Simulation summary

zinc silicon nitride in P3m1, #156, at 4.5 GPa by HSE06@PBE → computed band gap 2.37 eV
Rh4Ir2AsP2 in I4mm, #107 by PBEsol → computed band gap 0.00 eV
Bi2SeS2 in P-3m1 by HSE06 → computed band gap 1.55 eV
Na2Ba2V3F12 in R3, #146 by r2SCAN+U → computed band gap 2.52 eV
KSbS2 in C2/c, start: r²SCAN by GW (G0W0@r2SCAN) → computed band gap 2.90 eV; vs experiment: band gap = 1.67 eV (polycrystal, 300 K, database entry flagged as not calculated)
LiCa4Sb2N in I-4m2, #119 by r2SCAN → computed band gap 0.89 eV
KZnAs in P6_3/mmc, #194, lattice parameters set to KZnSb values by HSE06 → computed band gap 0.32 eV
CuZn in Fd-3m, #227 by LDA → computed band gap 0.00 eV; vs experiment: CuZn (Pm-3m): band gap = 0 eV (metallic, no gap)
BaIr2Ge2 in I4/mmm, no spin by r2SCAN → computed band gap 0.00 eV
LiCaLaSe3 in Imm2 by HSE06 → computed band gap 2.53 eV
PbZnS2 in P-4m2, #115 by GW (G0W0@PBE) → computed band gap 1.24 eV
BeMoO4 in I-4 by optB86b-vdW → computed band gap 4.02 eV